Simulation summary

- Sc2ZrRh [#44]: r²SCAN spectral reflectance R(λ) at 450 nm 47 %, spectral reflectance R(λ) at 550 nm 53 %, spectral reflectance R(λ) at 633 nm 54 %, spectral reflectance R(λ) at 650 nm 55 %
- LuCoZn [#74]: PET-OMat-S (machine-learned potential) min. optical phonon freq. at Γ (imag. as negative) 42.18 cm⁻¹
- Cmcm BaZnOS(011) on P63mc CdSe(11-20): r2SCAN+rVV10 with HSE06 band edges valence band lineup (BaZnOS measured from CdSe) -0.04 eV, conduction band lineup (BaZnOS measured from CdSe) 1.88 eV
- CGeSi8 [#160]: PET-MAD-S 1.6 (machine-learned potential) second-order elastic constant C44 55.94 GPa, Poisson's ratio (Voigt–Reuss–Hill average) 0.248, empirically predicted hardness HV 8.862 GPa, vL (polycrystal) 7.910 km/s, vt (polycrystal) 4.580 km/s, Debye temperature from elastic constants 573.7 K
- Sr2LaPt4Sn3 [#115]: r²SCAN ρλ along the worst axis 45.4 ×10⁻¹⁶ Ω m²
- CuAl2-type Fe2B: r²SCAN density of states within about 0.4 eV of the Fermi energy 0.460 states/eV per atom, electron spin polarization in an energy window around EF -44.67 %, maximum local spin moment 2.491 Bohr magnetons [experimental value: ordered moment 1.9 μB (tetragonal CuAl2-type, for Fe)]
- HfGe2F8 [C2/m]: r2SCAN+rVV10 minimum Ge–F interatomic distance 1.83 Å, minimum Hf–F interatomic distance 2.00 Å
- Na2CdGeTe2Se2 [#5], using the Ag2CdGeTe2Se2 cell parameters: PBE0 calculated Eg 2.40 eV
- Co2Pd(0001) surface [#164]: r²SCAN γ_surf 1.64 J/m2
- MgFe2O4(100) surface [#63], outermost layer MgFe2O4, subsurface MgFe2O4, from the bulk band edges: r2SCAN+U surface ionization potential 6.10 eV
- PuZn3P3 [#63]: r²SCAN atomic volume 19.5 Å3/atom
- Bi2PdO4 [#130]: r2SCAN+SOC (remark: The undoped crystal's own electrons and holes change the coefficient by 10 μV/K or more up to 10¹⁹ per cm³ at 300 K, up to 10²⁰ at 600 K and up to 10²⁰ at 900 K, and the second set's often at heavier doping and lower temperature too. Those values hang on the gap, and on giving electrons and holes the same relaxation time. r2SCAN usually makes a gap too narrow. HSE06 gives these bands a gap of 1.43 eV) S_undoped(600 K) 15 μV/K, S_undoped(900 K) 8 μV/K
- Tb2ZrSe5 [Pnma]: r²SCAN formation energy from the elements -1.94 eV/atom
- Pb3ZnSTe3 [Amm2]: PBEsol (remark: doubtful) hole effective mass (harmonic mean over directions) 0.264 mₑ
- LuSiO [#166]: MS1 electron effective mass 0.89 mₑ
- aluminum boron oxynitride glass (Al0.8B0.2O1.018N0.321): r2SCAN+rVV10 (remark: a learned potential made the glass) high-frequency dielectric constant 2.98, static relative permittivity 7.76
- Sr2NiPt4Si3 [P-4m2]: r²SCAN ρλ along the worst axis 51.9 ×10⁻¹⁶ Ω m²
- Cs2ZnTeS [#11]: HSE06 calculated smallest valence-to-conduction band separation at the same k-point 2.60 eV, calculated electronic band gap Eg with SOC included 2.56 eV, calculated lowest direct bandgap including spin-orbit interaction 2.56 eV
- 21R-SiC [R3m]: r²SCAN dimensionless Fröhlich coupling strength for electrons 0.455, polaron binding energy for electrons 55 meV, effective mass of the electron polaron 0.52 mₑ, effective LO phonon energy ħω_LO 121 meV
- 1T-ZrS2: r2SCAN+rVV10 K0 37 GPa [experimental value: bulk modulus 32.7 GPa (powder, synchrotron XRD without pressure medium)]
- Bi4Cu3V2O14 [#2]: r²SCAN K0 60 GPa
- Na2Tl2B10O17 [#15]: r2SCAN shifted to the HSE06 gap n (λ = 589 nm, E at 36° to a) 1.62, refractive index nb at 589 nm 1.67, principal refractive index at 589 nm (axis inclined 21° to c) 1.68
- Hf2ZrFe [#63]: r²SCAN density of electronic states at εF 0.94 per eV per atom
- YbB4 [#127]: r²SCAN (remark: metallic, and in good metals electrons carry most of the heat) B/G 1.20, vl 6.95 km/s, transverse acoustic velocity 4.37 km/s, mean sound velocity vm 4.81 km/s, Debye temp. 663 K, lower limit of lattice thermal conductivity 1.9 W m⁻¹ K⁻¹
- Zr6FeSi2 [P-62m]: r²SCAN site-resolved magnetic moment (Fe) 1.97 Bohr magnetons
- Rh2(SO4)3 [#148], neutral vacant S site (Va_S), sulfur chemical potential at its upper limit: r²SCAN defect formation energy without geometry optimisation 11.27 eV, ΔM_tot 0.0 Bohr magnetons
- Ca(110)/Fe3Al2Si4(021) junction: r2SCAN+rVV10 separation work 2.13 J/m2, minimum distance across the interface d_min 2.70 Å, contact potential Vc -1.93 eV
- VSe [#194]: r2SCAN+SOC orbital magnetic moment of vanadium with spins along [120] -0.010 Bohr magnetons, vanadium orbital moment m_orb for S ∥ a -0.010 Bohr magnetons
- Zn4TeSe3 [#160]: r2SCAN+rVV10 and r2SCAN dimensionless Fröhlich coupling strength for electrons 0.331, polaron binding energy for electrons 9.8 meV, effective mass of the electron polaron 0.13 mₑ, dimensionless Fröhlich hole–phonon coupling constant 0.796, Eb (hole polaron) 24 meV
- GaNbO4 [#216]: BEEF-vdW min. optical phonon freq. at Γ (imag. as negative) -31.13 cm⁻¹
- TiV2Mo2 [Cmcm]: r²SCAN zz component of the Ti electric-field-gradient tensor in its principal axis system 0.54 ×10²¹ V/m², asymmetry parameter η of the Ti EFG tensor 0.55, abs(CQ) for Ti 3.25 MHz, maximum titanium nuclear quadrupole resonance (NQR) frequency 0.674 MHz
- beta-Li2TiO3 [C2/c]: HSE06 calculated Eg 4.76 eV